Within r²SCAN+rVV10, Ba2MnTe3 [Pnma] is found to have a vibrational entropy (50 K) of 54.6 J/(mol K), a vibrational entropy (100 K) of 129.0 J/(mol K), a vibrational entropy (200 K) of 223.2 J/(mol K), a vibrational entropy (298 K) of 280.8 J/(mol K), a vibrational entropy (600 K) of 384.6 J/(mol K) and a vibrational entropy (1000 K) of 460.8 J/(mol K).
NbFe6Ge6 [P6/mmm] was studied in r2SCAN, where its vibrational entropy (50 K) equals 21 J/(mol K), its vibrational entropy (100 K) equals 103 J/(mol K), its vibrational entropy (200 K) equals 264 J/(mol K), its vibrational entropy (298 K) equals 380 J/(mol K), its vibrational entropy (600 K) equals 597 J/(mol K) and its vibrational entropy (1000 K) equals 760 J/(mol K).
LiZn(CO3)(OH) [Pmn21] was studied in r2SCAN, where its vibrational entropy (50 K) equals 11.2 J/(mol K), its vibrational entropy (100 K) equals 36.0 J/(mol K), its vibrational entropy (200 K) equals 85.6 J/(mol K), its vibrational entropy (298 K) equals 128.0 J/(mol K), its vibrational entropy (600 K) equals 226.4 J/(mol K) and its vibrational entropy (1000 K) equals 313.6 J/(mol K).
Within r2SCAN, Y5Ni2Bi [I4/mcm] is found to have a vibrational entropy (50 K) of 56.0 J/(mol K), a vibrational entropy (100 K) of 147.2 J/(mol K), a vibrational entropy (200 K) of 269.6 J/(mol K), a vibrational entropy (298 K) of 346.4 J/(mol K), a vibrational entropy (600 K) of 484.0 J/(mol K) and a vibrational entropy (1000 K) of 585.6 J/(mol K).
Within r2SCAN, orthorhombic FeSeS [Pmn2_1] is found to have a vibrational entropy (50 K) of 1.8 J/(mol K), a vibrational entropy (100 K) of 12.3 J/(mol K), a vibrational entropy (200 K) of 41.4 J/(mol K), a vibrational entropy (298 K) of 65.4 J/(mol K), a vibrational entropy (600 K) of 113.7 J/(mol K) and a vibrational entropy (1000 K) of 150.9 J/(mol K).
monoclinic LiNd2OsO6 [P2_1/c] was studied in r2SCAN, where its vibrational entropy (50 K) equals 16 J/(mol K), its vibrational entropy (100 K) equals 55 J/(mol K), its vibrational entropy (200 K) equals 138 J/(mol K), its vibrational entropy (298 K) equals 209 J/(mol K), its vibrational entropy (600 K) equals 362 J/(mol K) and its vibrational entropy (1000 K) equals 484 J/(mol K).
Within r2SCAN, rock-salt MnN [Fm-3m] is found to have a vibrational entropy (50 K) of 0.8 J/(mol K), a vibrational entropy (100 K) of 6.2 J/(mol K), a vibrational entropy (200 K) of 22.4 J/(mol K), a vibrational entropy (298 K) of 37.2 J/(mol K), a vibrational entropy (600 K) of 68.2 J/(mol K) and a vibrational entropy (1000 K) of 92.8 J/(mol K).
tetragonal CoGaCrO4 [P4_122] was studied in r²SCAN+U, where its vibrational entropy (50 K) equals 3.5 J/(mol K), its vibrational entropy (100 K) equals 20.3 J/(mol K), its vibrational entropy (200 K) equals 67.2 J/(mol K), its vibrational entropy (298 K) equals 112.7 J/(mol K), its vibrational entropy (600 K) equals 216.3 J/(mol K) and its vibrational entropy (1000 K) equals 301.0 J/(mol K).
In the lab, GeO2 (phase not stated) shows a standard entropy of 55 J/(mol K) (298 K). tetragonal GeO2 [I-4m2] was studied in r2SCAN, where its vibrational entropy (50 K) equals 6.0 J/(mol K), its vibrational entropy (100 K) equals 17.1 J/(mol K), its vibrational entropy (200 K) equals 39.3 J/(mol K), its vibrational entropy (298 K) equals 57.9 J/(mol K), its vibrational entropy (600 K) equals 100.2 J/(mol K) and its vibrational entropy (1000 K) equals 135.6 J/(mol K).
When RhO2 (P42/mnm) is measured, the standard entropy is 45.12 J/(mol K) (298.15 K, second-law value from solid-state emf at 850-1050 K). rutile RhO2 was studied in r2SCAN, where its vibrational entropy (50 K) equals 1.2 J/(mol K), its vibrational entropy (100 K) equals 7.2 J/(mol K), its vibrational entropy (200 K) equals 25.5 J/(mol K), its vibrational entropy (298 K) equals 43.5 J/(mol K), its vibrational entropy (600 K) equals 85.8 J/(mol K) and its vibrational entropy (1000 K) equals 121.8 J/(mol K).
Within r2SCAN, hexagonal HoMn6Sn6 [P6/mmm] is found to have a vibrational entropy (50 K) of 58 J/(mol K), a vibrational entropy (100 K) of 183 J/(mol K), a vibrational entropy (200 K) of 370 J/(mol K), a vibrational entropy (298 K) of 493 J/(mol K), a vibrational entropy (600 K) of 714 J/(mol K) and a vibrational entropy (1000 K) of 879 J/(mol K).
Within r2SCAN, triclinic Ba3Te4O11 [P-1] is found to have a vibrational entropy (50 K) of 72 J/(mol K), a vibrational entropy (100 K) of 187 J/(mol K), a vibrational entropy (200 K) of 373 J/(mol K), a vibrational entropy (298 K) of 509 J/(mol K), a vibrational entropy (600 K) of 788 J/(mol K) and a vibrational entropy (1000 K) of 1010 J/(mol K).